Computed values

r²SCAN run on Ir3CeB2 (No. 191) finished: calculated bandgap = 0.00 eV; vs observed: Ir3CeB2 (phase not stated): band gap = 0 eV (a metal, no gap)
r²SCAN run on LaYAgGa (F-43m) finished: Im ε_inter at ħω = 3 eV = 11, Im ε_inter at ħω = 5 eV = 5.6
HSE06 run on Si (Fd-3m), S migration by the interstitial mechanism, diamond-cubic, charge 0 finished: migration barrier for 3D diffusion = 1.59 eV
r2SCAN+rVV10 run on Pnnm NiSb2(101) on R-3m CuInO2(01-12) finished: smallest cross-interface atomic separation = 2.88 Å, interface dipole potential step ΔV = 0.18 eV
r²SCAN run on TiNiGe (Pnma), (210) surface, slab: large finished: energy of hydrogen adsorption with the regularized-restored SCAN (r²SCAN) functional = -0.99 eV
r2SCAN+U run on ordered Sr0.5Ca3.5Mn3TiO12 (No. 38) finished: manganese 3d occupation number per atom = 4.8, occupied Mn 3d band center relative to the valence band maximum = -4.08 eV, titanium 3d occupation number per atom = 2.0, occupied Ti 3d band center relative to the valence band maximum = -3.35 eV, oxygen 2p occupation number per atom = 5.1, occupied O 2p band center relative to the valence band maximum = -2.36 eV
r²SCAN run on PtPdHfSc (No. 216) finished: calculated band gap with SOC = 0.00 eV
r2SCAN+rVV10 run on KNa2P (Pmmn) finished: modulus of the sodium nuclear quadrupole coupling e²Qq/h = 5.49 MHz, maximum sodium nuclear quadrupole resonance (NQR) frequency = 2.75 MHz, main component Vzz of the EFG tensor at P = -1.70 ×10²¹ V/m², EFG asymmetry parameter η at the P site = 0.86
r2SCAN+U+rVV10 run on TiZnRbCl6 (No. 5) finished: b-axis hole mass mh,b = 44 m_e
r²SCAN run on SnAl2Mg5 (No. 140) finished: ratio of absorption cross-section to particle volume for a small sphere suspended in water at wavelengths of 400 to 700 nm = 9.2 μm²/μm³, ratio of absorption cross-section to particle volume for a small sphere suspended in water at wavelengths of 700 to 1350 nm = 2.5 μm²/μm³
r²SCAN run on LaPdTl (P-62m) finished: product of resistivity and electron mean free path along the least favourable axis = 26.5 ×10⁻¹⁶ Ω m²
r2SCAN+rVV10 and r2SCAN run on TiK2S3 (No. 15) finished: frequency ω of the strongest infrared-active mode = 230 cm⁻¹, IR intensity of the most intense mode = 1688 km/mol, ΣI_IR = 2784 km/mol, highest polar LO phonon frequency = 501 cm⁻¹
r2SCAN+SOC run on YZnNpO6 (P-31c) finished: spin-orbit-induced spin splitting in the valence band = 0.00 meV, valence-band spin-splitting constant = 0.00 eV Å, conduction-band spin splitting = 0.00 meV, conduction-band spin-splitting coefficient α = 0.00 eV Å
r2SCAN+rVV10 run on YSi2(11-20) (P6/mmm)/CuAlTe2(110) (I-42d) interface, fit 2 (remark: this method failed a lab check: work of separation) finished: separation work = 0.669 J m-2
r²SCAN run on Ag2ZnSiS4 (I-4), +0.8% uniaxial strain along [110] finished: wavenumber of the lowest-lying optical phonon at the Brillouin zone centre (negative if imaginary) = 31.33 cm⁻¹
PBEsol run on Na5FCl4 (No. 139) finished: cell volume per atom = 22.2 Å³ per atom
r²SCAN run on Zn3Au4Mn2 (No. 12) finished: Mn-projected spin moment magnitude from a calculation with spin-orbit coupling = 4.15 μ_B
r2SCAN+SOC run on Al2SnO4 (Ama2), electrons finished: thermoelectric power at 300 K and a carrier density of 1e+18 cm⁻³ = -584 μV/K, thermoelectric power at 300 K and a carrier density of 1e+19 cm⁻³ = -387 μV/K, thermoelectric power at 300 K and a carrier density of 1e+20 cm⁻³ = -203 μV/K, thermoelectric power at 300 K and a carrier density of 1e+21 cm⁻³ = -61 μV/K
r2SCAN+rVV10 run on C7NBrF4 (No. 33) finished: calculated bandgap = 3.44 eV
r2SCAN+U run on FrCoO2 (Cmcm) finished: E_hull = 17 meV atom⁻¹, mass per unit volume = 5.58 g/cc, formation energy E_f calculated with spin–orbit coupling (SOC) = -1.346 eV per atom
vdW-DF3-opt2 run on Sn3SeTe2 (No. 164) finished: cell volume per atom = 30.4 Å³ per atom
r2SCAN+rVV10 run on SnPuRbSe3 (No. 11) finished: electron density-of-states effective mass = 5.7 m_e, conduction-band effective DOS at 300 K = 3.4e+20 per cm³, gap to the next-higher conduction band in the same spin channel = 0.00 eV, ΔE from CBM to opposite-spin CBM = 0.12 eV, effective mass of holes = 1.2 m_e, hole DOS mass mdh = 2.1 m_e
PBEsol run on Lu5ScWO12 (P1), on the lattice of YLu5WO12 finished: static k value = 28.8
r2SCAN+rVV10 run on Sn2AgSeS3 (No. 166) finished: ν = 0.40, mass per unit volume = 5.19 g/cc
SevenNet-0 (machine-learned potential) run on K2B2S7 (No. 2), V_K^{0}, supercell size: 44 atoms, reference: pure elements finished: defect formation energy = 2.50 eV
r²SCAN run on Pd9RhMg2 (No. 123) finished: mean atoms-in-molecules (AIM) basin volume for Mg = 5.3 Å^3, mean atoms-in-molecules (AIM) basin volume for Rh = 14.8 Å^3, mean atoms-in-molecules (AIM) basin volume for Pd = 17.2 Å^3
r²SCAN run on Mo2W2C3 (No. 31), (110) surface finished: work function Φ = 4.12 eV
r2SCAN+U run on NiBiLa2O6 (No. 14) finished: calculated bandgap = 0.00 eV
HSE06+SOC run on hafnium trisulphide (No. 63) finished: undoped a-axis Seebeck coefficient at 900 K = -415 μV/K, thermopower S (undoped, b direction, 900 K) = 485 μV/K, undoped c-axis Seebeck coefficient at 900 K = -504 μV/K
r2SCAN+rVV10 run on OsY6I10 (No. 2) finished: E_hull = 0.0 meV atom⁻¹, crystal binding energy relative to isolated atoms = 4.29 eV per atom, mass per unit volume = 5.27 g/cc, formation energy E_f calculated with spin–orbit coupling (SOC) = -1.378 eV per atom
r²SCAN run on Fe2VTe4 (C2/m) finished: magnetization M = 0.00 μB per atom
HSE06 run on CuSCN (P63mc) finished: calculated minimum vertical gap between the valence and conduction bands = 3.63 eV, calculated band gap with SOC = 3.18 eV; vs observed: band gap = 3.6 eV; CuSCN (rhombohedral beta-CuSCN, R3m): smallest direct gap = 3.84 eV (film, UV-vis absorption)